| compound | symmetry | case | theory | calculated bandgap energy [eV] | experiment |
|---|---|---|---|---|---|
| KSnBrI2 | P21/m | - | DD-RSH-CAM | 3.51 | - |
| AcSeF | P63/mmc | - | HSE | 3.01 | - |
| YNbN<sub>2</sub> | P6<sub>3</sub>/mmc, hexagonal | - | HSE | 0.27 | - |
| MgSnF<sub>6</sub> | Fm-3m, cubic | at 16 GPa | LC-ωPBE | 14.47 | - |
| CuAlSi<sub>2</sub>P<sub>4</sub> | Pc, monoclinic | - | r²SCAN | 1.34 | - |
| BaGeO<sub>3</sub> | P2<sub>1</sub>2<sub>1</sub>2<sub>1</sub>, orthorhombic | - | GW (G₀W₀@r2SCAN) | 6.46 | - |
| Be<sub>3</sub>Al<sub>2</sub>Si<sub>6</sub>O<sub>18</sub> | P6/mcc, hexagonal | - | MS2 | 5.87 | band gap 8.9 eV (single crystal, 300 K, estimate from VUV reflection and luminescence excitation spectra) |
| K<sub>6</sub>CdBr<sub>8</sub> | Fm-3m, cubic | - | HSE | 4.66 | - |